Measured properties

[measured] Cd(BH4)2 (P42nm, Z = 2, powder X-ray diffraction): cell volume = 201.4 Å³, or 9.15 Å³ per atom
[measured] Al5C3N (E9_4, P63mc, 18 atoms per cell): cell volume = 202.3 Å³, or 11.24 Å³ per atom
[measured] Ga5IrU (HoCoGa5 type, P4/mmm, 7 atoms per cell, diffraction): cell volume = 125.7 Å³, or 17.96 Å³ per atom
[measured] SrTl (Pm-3m, Z = 1, diffraction): cell volume = 65.16 Å³, or 32.58 Å³ per atom
[measured] ScAs (rock salt (NaCl-type), Fm-3m, Z = 4, 300 K, powder XRD): cell volume = 163.1 Å³, or 20.39 Å³ per atom
[measured] KBiO2 (C2/c, 16 atoms per cell, diffraction): cell volume = 302.7 Å³, or 18.92 Å³ per atom
[measured] U2N2Se (Ce2O2S type, P-3m1, 5 atoms per cell, neutron diffraction): cell volume = 88.75 Å³, or 17.75 Å³ per atom
[measured] C2H5O3N5 (Cc, Z = 4, 293 K, diffraction): cell volume = 600 Å³, or 10.00 Å³ per atom
[measured] CsCuTeS3 (P213, 24 atoms per cell): cell volume = 755.3 Å³, or 31.47 Å³ per atom
[measured] PtAs2 (pyrite, Pa-3, Z = 4): cell volume = 211.4 Å³, or 17.62 Å³ per atom
[measured] K2SnTe3 (Cmce, 48 atoms per cell, 170 K, diffraction): cell volume = 1728 Å³, or 36.01 Å³ per atom
[measured] CrN (cubic B1 rocksalt, paramagnetic, Fm-3m, Z = 4, 300 K): cell volume = 70.96 Å³, or 8.87 Å³ per atom